DFT results

compound  symmetry  system  experiment  functional  remark  theoretical band gap [eV]
Hf2N2Po  P42/nmc  -  -  HSE  -  1.25
intermetallic MgZrPdIn  F-43m  -  -  r²SCAN  -  0.00
Ag7BiSe6  R3  -  -  r²SCAN  -  0.00
HfTi2Mo  Immm  on the lattice of HfTi2Cr  -  HSE  -  0.00
anatase TiO2  I41/amd  -1% uniaxial strain along [100]  unstrained TiO2 (anatase, I41/amd): band gap = 3.2 eV (bulk value)  MS0  -  2.69
cesium barium neptunium oxide (Cs3Ba2NpO6)  C2/m  -  -  r²SCAN  -  1.06
Mg2Pt2Ga  Immm  -  -  mBEEF  -  0.00
Sm5Ru2O12  C2/m  -  -  r²SCAN  4f levels left out  1.25
SrBiFeSnO6  R3  in the SrBiFeTiO6 lattice  -  r²SCAN  -  1.39
BaPoTeO6  P312  -  -  HSE  -  4.01
NaYbP2O7  P21/c  -  -  HSE  -  5.01
SnS (stannous sulfide)  Cmc21  -  SnS (Pnma): band gap = 1.01 eV (powder, diffuse reflectance spectroscopy)  rev-vdW-DF2  -  0.64
lithium gold fluoride (LiAu2F8)  C2/m  -  -  HSE  -  1.01
A15 Mo3Pt  -  biaxially strained by -2% in the (001) plane  unstrained Mo3Pt (A15, Pm-3n): band gap = 0 eV (a metal, no gap)  GGA-PBEsol  -  0.00
intermetallic MgCu2In  P4/mmm  -  -  r²SCAN  -  0.00
C4H7BrClNS2  Cc  -  -  B3LYP  -  3.88
SrTiO3 (strontium titanium trioxide)  P21/m  -  SrTiO3 (Pm-3m): band gap = 3.1 eV (powder, diffuse reflectance)  HSE  -  5.79
copper iron sulfide (Cu5FeS4)  Pm  -  Cu5FeS4 (Pbca): band gap = 1.0 eV  HSE  -  0.66
AgCl4F  C2/c  -  -  HSE  -  2.83
Li3GaF6 (trilithium hexafluorogallate)  Pna21  -  -  HSE  -  9.31
thortveitite-type indium digermanate  -  -  band gap = 4.43 eV  HSE  -  3.82
intermetallic Sr3CaNi  Pm-3m  -  -  r²SCAN  -  0.00
intermetallic Li5Ca7Sn11  Cmcm  -  -  r²SCAN  -  0.00
lead titanium tin oxide (Pb2TiSnO6)  R3  -  -  DD-r²SCANH with spin-orbit coupling  -  3.94
KCrGeSe3  P21/m  -  -  HSE  -  1.05
intermetallic VCo2  Fd-3m  -  -  PBEsol+DMFT  -  0.00
gallium aluminum nitride (Ga2AlN3)  I-4m2  -  Ga2AlN3 (alloy, P63mc): band gap = 4.09 eV (film, photoluminescence peak)  B3LYP  -  4.20
Bi2TaPO8  P2/c  -  -  HSE  -  5.09
francium ytterbium cobalt selenide (FrYbCoSe3)  Cmcm  -  -  HSE  -  1.40
B20 ruthenium monosilicide  -  -  band gap = 0.26 eV (electrical transport)  r²SCAN  -  0.29
rubidium yttrium cobalt chloride (RbYCoCl6)  C2  -  -  HSE  -  4.60
C6H8Cl2N4O8  P21/c  -  -  HSE  -  5.08